Simulation summary

Task: estimate the r²SCAN result for orthorhombic Mn5PtGa2O12 [Immm, #71] (remark: the magnetic order is undecided).
Answer: energy of the lowest non-ferromagnetic order relative to the ferromagnetic state -2 meV per magnetic atom

Q: What does PET-MAD-S 1.6 (machine-learned potential) give for trigonal MgBe2N2 [P-3m1, #164] (pressurized to 1.5 GPa)?
A: The atomic volume is 7.5 Å³/atom.
In the lab, MgBe2N2 (P-3m1) at ambient pressure shows a volume of 7.70 Å³/atom (diffraction).

Q: What does HSE give for orthorhombic LiMgVO4 [Cmcm, #63]?
A: The calculated lowest direct bandgap is 5.21 eV.
Measurements on LiMgVO4 (Cmcm) find a band gap of 3.43 eV (powder, UV-Vis diffuse reflectance).

Q: What does DFT-LDA give for a sheet of InTe (two layers, turned 180°, Te over In)?
A: The calculated direct gap Eg,dir is 1.134 eV.

Task: estimate the GGA-PBEsol result for the (111) facet of cuprite-type Ag2O (slab thickness = 10.9 Å).
Answer: mean nearest-neighbor separation 2.040 Å, film thickness (nucleus to nucleus) 9.483 Å and min. internuclear distance 2.012 Å

Task: estimate the GGA-PBEsol result for zinc-blende AlP [F-43m] (+1% uniaxial strain along [111]) (remark: doubtful).
Answer: c-axis lattice thermal conductivity at 300 K 81.91 W m-1 K-1
Experimentally, unstrained AlP (zincblende, F-43m) has a thermal conductivity of 0.9 W/(cm K), or 90 W/(m K).

Q: What does r2SCAN+rVV10 give for trigonal RbY2SbS5 [P3, #143]?
A: The calculated density is 3.81 g cm⁻³ and the cohesive energy is 4.73 eV/atom.

Q: What does r²SCAN give for orthorhombic Ba2BC2N2(CN) [Imm2, #44]?
A: The calculated bandgap is 0.53 eV.